Simulation summary

tetragonal AlBN2 (P-4m2), +2% isotropic strain within the (110) plane; HSE06@PBE; calculated band gap 4.42 eV
MnFeTe2 (Pna21); r2SCAN+rVV10; calculated band gap 0.54 eV
orthorhombic CdPb2Pd2Pt (Cmmm), spin polarization neglected; r²SCAN; calculated band gap 0.00 eV
rutile O2Sn; GW (G0W0 from PBE); calculated band gap 2.28 eV [experimental value: band gap 3.7 eV (rutile, 0 K)]
cubic MgS4Sc2 (Fd-3m); HSE06; calculated band gap 2.63 eV [experimental value: band gap 3.0 eV (powder, 300 K, optical)]
TiMoSi4 (Amm2), +3% biaxial strain in the (001) plane; revTPSS; calculated band gap 0.00 eV
calcite-type GaBO3 (R-3c); GGA-PBE; calculated band gap 4.17 eV
tetragonal Br2F11Fr5Zr2 (I4/mmm); r²SCAN; calculated band gap 4.55 eV
monoclinic CCs4N2Pt (C2/m); HSE06; calculated band gap 2.54 eV
tetragonal AlB2N3 (I-4m2), -1% isotropic strain within the (100) plane; GGA-PBEsol; calculated band gap 2.98 eV
orthorhombic LaNiSn (Pnma); GGA-PBEsol; calculated band gap 0.00 eV [experimental value: band gap 0 eV (a metal, no gap)]
MgO (Fm-3m), at 6 GPa; GW (G0W0 from PBE); calculated band gap 7.65 eV [experimental value: MgO (Fm-3m) at ambient pressure: band gap 7.8 eV (direct)]
monoclinic Li5NbNi2O8 (P2); HSE06; calculated band gap 2.67 eV
LiCd2AlO4 (I-4); r2SCANh; calculated band gap 2.74 eV
brucite MgH2O2 (P-3m1), at 3 GPa; r2SCAN+D4; calculated band gap 5.60 eV
orthorhombic FNbO2 (Cmmm); r²SCAN; calculated band gap 2.80 eV [experimental value: FNbO2 (alloy, Pm-3m): band gap 3.1 eV (diffuse reflectance)]
cubic Ag2InSm (Fm-3m); r²SCAN (remark: 4f levels left out); calculated band gap 0.00 eV
monoclinic I7SiTaTe (C2/m); HSE06; calculated band gap 0.44 eV
cubic MoTa (Pm-3m); AM05; calculated band gap 0.00 eV
orthorhombic NiO2Rb (Pmmn); HSE06; calculated band gap 2.30 eV
zinc-blende AlAs, uniaxial [111] strain of +1%; GGA-PBE; calculated band gap 1.60 eV [experimental value: unstrained AlAs (F-43m): band gap 2.15 eV (300 K)]
monoclinic Cl4Cu2Pd (C2/m); r2SCAN+rVV10; calculated band gap 0.24 eV
Ba2Mn2ZnAs2O2 (I4/mmm); r²SCAN; calculated band gap 0.56 eV
trigonal CdClI (P3m1); HSE06; calculated band gap 3.01 eV